Calculated properties

Within r2SCAN+U, AgMnF6 (No. 139) is found to have an electron mass (in the ab plane) of 0.50 m_e. NaYBeF6 (No. 11) was studied in G0W0 with spin-orbit coupling, where its calculated band gap equals 11.8 eV. Within HSE06@PBE, K3SeF (No. 221) is found to have a calculated band gap of 3.2 eV. Within r2SCAN+U, Ba3LaFe2O9 (P-3m1) is found to have a mean Bader charge (Ba) of 1.58 e, a mean Bader charge (La) of 2.06 e, a mean Bader charge (Fe) of 1.95 e and a mean Bader charge (O) of -1.19 e. the Pd2Si(10−11)/Pt(111) interface was studied in r2SCAN+rVV10 (remark: this method failed its lab check), where its work of separation equals 3.29 J/m², its work of adhesion (at most twice the metal's surface energy) equals 3.29 J/m² and its contact angle equals 55 degrees. NaTl2AcBr6 (No. 14) was studied in r2SCAN+rVV10, where its energy above hull equals 61 meV/atom, its cohesive energy equals 3.50 eV/atom, its density equals 5.48 g/cm³ and its formation energy with spin-orbit coupling equals -1.608 eV/atom. In5P4Sb (No. 119) was studied in r2SCAN, where its lattice constant a equals 4.271 Å, its lattice constant c equals 30.12 Å, its density equals 4.954 g/cm³, its mean distance to the nearest neighbour equals 2.596 Å, its shortest distance from Sb to its first shell of neighbours equals 2.769 Å and its longest distance from Sb to its first shell of neighbours equals 2.769 Å. Ta2Mn3Fe (No. 166) was studied in r2SCAN, where its mean Bader charge (Ta) equals 0.76 e, its mean Bader charge (Mn) equals -0.31 e and its mean Bader charge (Fe) equals -0.60 e. cubic Mg2Ge(111) with a CuAu-type NbIr(100) overlayer was studied in r2SCAN+rVV10 with HSE06 band edges (remark: this method failed a lab check: a barrier's change between two metals on one substrate), where its electron barrier equals 0.17 eV and its hole barrier equals 0.26 eV. Hf2Ru5B2Sb (No. 127) was studied in r2SCAN, where its nearest neighbours (Ru–B) equals 2.21 Å, its nearest neighbours (Ru–Sb) equals 2.67 Å and its nearest neighbours (Hf–B) equals 2.72 Å. ZrHf2Al4 (No. 139) was studied in AM05, where its density of states within about 0.2 eV of the Fermi level equals 0.582 states/eV per atom. cubic cesium lead chloride was studied in r2SCAN0, where its calculated least direct gap equals 3.67 eV. the (110) Cs2UO2(NO3)4 surface (No. 14) was studied in r2SCAN+rVV10, where its surface energy equals 0.3 J/m². Within r2SCAN+U, the (001) tetragonal Ba2CoSi2O7 surface (terminated by 2 Ba over 2 O) is found to have a tensile surface stress averaged over directions of -0.5 N/m. Within r2SCAN+U+rVV10, Li2MnBr6 (No. 162) is found to have a volume of 25 Å³ per atom. Within HISS, GePb2 (No. 156) is found to have a calculated band gap of 0.0 eV. A self-trapped electron in Hf7ZrO16 (No. 2) was studied in r2SCAN, where its trapping energy equals 0.35 eV, its level below conduction band equals 1.10 eV and its distortion energy equals 0.75 eV. Within r2SCAN, ZnCdO2 (P-4m2) is found to have an energy of mixing from ZnO and CdO in the F-43m structure of 23.57 meV/atom. Experimentally, Sb2Te3 (R-3m) has a shear modulus of 18 GPa (polycrystal, 300 K, resonant ultrasound), a Young's modulus of 45 GPa (polycrystal, 300 K, resonant ultrasound) and a density of 6.5 g/cm³ (300 K). Experimentally, Sb2Te3 (alpha, rhombohedral, R-3m) has a bulk modulus of 36.1 GPa (powder, equation of state from earlier experiments). Sb2Te3 (C2/m) was studied in r2SCAN+rVV10, where its shear modulus equals 17.8 GPa, its Young's modulus equals 43.3 GPa, its Poisson ratio equals 0.22, its density equals 6.25 g/cm³, its hydrostatic bulk modulus equals 24.0 GPa and its universal anisotropy index equals 1.8. Sc3Ni4Si4 (No. 71) was studied in r2SCAN, where its rms displacement at 298 K (Sc, a) equals 0.070 Å, its rms displacement at 298 K (Sc, b) equals 0.078 Å, its rms displacement at 298 K (Sc, c) equals 0.066 Å, its rms displacement at 298 K (Ni, a) equals 0.072 Å, its rms displacement at 298 K (Ni, b) equals 0.063 Å and its rms displacement at 298 K (Ni, c) equals 0.072 Å. In the lab, unstrained Li2Ga (Cmcm) shows a volume of 15.83 Å³/atom (diffraction). Li2Ga (Cmcm) (-1% uniaxial strain along [010]) was studied in PET-MAD-S 1.6 (machine-learned potential), where its volume equals 15 Å³ per atom. C13H3BBr6F2N2S (No. 2) was studied in r2SCAN+rVV10, where its electrons per atom (filled shells, N 2p) equals 3.5, its band centre from the valence band top (filled shells, N 2p) equals -6.19 eV, its electrons per atom (filled shells, S 3p) equals 3.7, its band centre from the valence band top (filled shells, S 3p) equals -4.16 eV, its electrons per atom (filled shells, Br 4p) equals 4.9 and its band centre from the valence band top (filled shells, Br 4p) equals -3.08 eV. MgHfPt2 (No. 225) was studied in r2SCAN, where its bulk modulus equals 171 GPa. 2H Cu3Al martensite was studied in r2SCAN (remark: without LO-TO splitting), where its highest zone-center phonon frequency equals 317 cm⁻¹. Within r2SCAN shifted to the HSE06 gap, BaLa2GeN4 (No. 63) is found to have a refractive index at long wavelengths of 2.57, an electronic permittivity of 6.60, a refractive index at 589 nm of 2.83, a birefringence at long wavelengths of 0.084, a birefringence at 589 nm of 0.130 and an onset of direct absorption at 1 per μm of 2.04 eV. Ba3Mg2Bi4 (C2/m) was studied in r2SCAN+rVV10, where its distance to the next valence band of its spin equals 0.02 eV. Within r2SCAN+U, AgNiAuO4 (No. 74) is found to have a log moment slope with log volume of 0.31 and a hydrostatic bulk modulus of 133 GPa. Within r2SCAN+rVV10, Rb2Zn2Te2S (C2/m) is found to have an electron mass (along b) of 0.17 m_e, an electron mass (at 8° from a) of 0.50 m_e and an electron mass (at 8° from the normal to the ab plane) of 2.4 m_e. C18H24CuN6O10 (No. 2) was studied in HSE06, where its calculated band gap equals 3.8 eV. Within r2SCAN+rVV10 with HSE06 band edges, As_i in CuAu-I ordered InGaAs2 (in the growth that favours it most) is found to have a formation energy with Fermi level at valence band top (charge +3) of 2.72 eV, a formation energy with Fermi level at valence band top (charge +2) of 2.88 eV, a formation energy with Fermi level at valence band top (charge +1) of 2.12 eV, a formation energy with Fermi level at valence band top (charge 0) of 2.65 eV and a formation energy with Fermi level at valence band top (charge -1) of 3.50 eV. Within PET-OMat-S (machine-learned potential), RuRhNiIr (No. 35) is found to have a volume of 14 Å³ per atom. FeSeS (P21/c) was studied in r2SCAN, where its highest phonon frequency equals 417 cm-1, its highest longitudinal phonon frequency at gamma equals 417 cm-1, its mean phonon frequency equals 268 cm-1, its Debye temperature of the mean phonon frequency equals 515 K, its widest phonon gap equals 0 cm-1 and its zero point energy equals 49.9 meV/atom.